According to DFT-HSE06, monoclinic Ac1 Te6 Tl3 U2 (space group C2/m) has a computed minimum direct band gap of 1.40 eV.
According to DFT-HSE06, cubic perovskite lead metagermanate has a computed minimum direct band gap of 3.01 eV, a computed band-gap energy (incl. SOC) of 0.83 eV and a computed direct band gap with SOC of 2.95 eV. Experiment gives PbGeO3 (phase not stated) an optical gap of 3.94 eV (powder, nanostructure, flower-like microstructures of nanorods 100-300 nm wide, optical absorption edge).
At the DFT-HSE06 level, orthorhombic Cu2 Rb2 S1 Se1 (space group Amm2) shows a computed minimum direct band gap of 2.65 eV and a computed band-gap energy (incl. SOC) of 2.62 eV.
According to DFT-r2SCAN, Y3Mg2CrS8 (space group R-3m) has a computed minimum direct band gap of 1.80 eV.
At the PBE+D3 level, tetragonal calcium carbide (space group I4/mmm) shows a computed minimum direct band gap of 2.30 eV.
At the DFT-HSE06 level, SrNb2V2O11 (space group R-3m) shows a computed minimum direct band gap of 3.58 eV and a computed band-gap energy (incl. SOC) of 3.54 eV. As measured, SrNb2V2O11 (Cm) has a band gap of 2.01 eV (powder, UV-vis diffuse reflectance).
According to r²SCAN+U, monoclinic Ca2 K3 O6 Pu1 (space group C2/m) has a computed minimum direct band gap of 1.99 eV and a computed band-gap energy (incl. SOC) of 1.97 eV.
At the DFT-HSE06 level, orthorhombic europium(III) fluoride shows a computed minimum direct band gap of 4.98 eV.
According to r²SCAN+rVV10, orthorhombic vanadium disulfide (space group Fmm2) has a computed minimum direct band gap of 0.79 eV.
According to DFT-HSE06, orthorhombic Ag1 B1 Se2 (space group Pna21) has a computed minimum direct band gap of 2.74 eV and a computed band-gap energy (incl. SOC) of 2.70 eV.
At the DFT-HSE06 level, orthorhombic Ac1 Ce2 O8 U1 (space group Pmmm) shows a computed minimum direct band gap of 2.22 eV.
According to DFT-HSE06, Zn6Pd3O6(BO3)2 (space group Cmmm) has a computed minimum direct band gap of 2.55 eV, a volumetric mass density of 5.49 g/cm3 and an energy above the convex hull of competing phases of 82 meV per atom.
At the DFT-HSE06 level, CsLiNpO3 (space group Cmcm) shows a computed minimum direct band gap of 2.93 eV.
At the r²SCAN0 level, CsNbB2O6 (space group Pmn21) shows a computed minimum direct band gap of 6.35 eV.
At the DFT-r2SCAN level, Sr2IrO5 (space group Pnma) shows a computed minimum direct band gap of 0.81 eV and a computed band-gap energy (incl. SOC) of 0.67 eV.
At the DFT-HSE06 level, EuWO4 (space group I41/a) shows a computed minimum direct band gap of 1.67 eV.
According to DFT-HSE06, monoclinic C12H18N6O (space group C2/c) has a computed minimum direct band gap of 4.00 eV and a computed band-gap energy (incl. SOC) of 3.94 eV.
According to DFT-HSE06, tetragonal Ge1 Hf1 O6 V1 (space group P42nm) has a computed minimum direct band gap of 3.26 eV and a computed band-gap energy (incl. SOC) of 3.17 eV.
At the DFT-HSE06 level, rhombohedral F6 Li3 Pd1 (space group R-3) shows a computed minimum direct band gap of 2.17 eV.
According to DFT-r2SCAN, cubic Fr1 O3 Pa1 (space group Pm-3m) has a computed minimum direct band gap of 3.10 eV, a computed band-gap energy (incl. SOC) of 2.28 eV and a computed direct band gap with SOC of 2.60 eV.
According to PBE0, MnBr2 (space group P-3m1) has a computed minimum direct band gap of 5.51 eV. Measurements on MnBr2 (P-3m1) find a band gap of 4.4 eV (film, 1 layer, 1.7 K, scanning tunnelling spectroscopy).
At the DFT-HSE06 level, monoclinic Cl6 Li1 Np1 (space group C2/m) shows a computed minimum direct band gap of 2.54 eV.
According to DFT-r2SCAN, orthorhombic Ba1 Eu2 O5 Zn1 (space group Pnma) has a computed minimum direct band gap of 0.29 eV.
According to r²SCAN+U, orthorhombic Ba1 Ni1 O5 Y2 (space group Immm) has a computed minimum direct band gap of 2.96 eV. In experiments on it, the band gap is 2.3 eV (photoemission and inverse photoemission).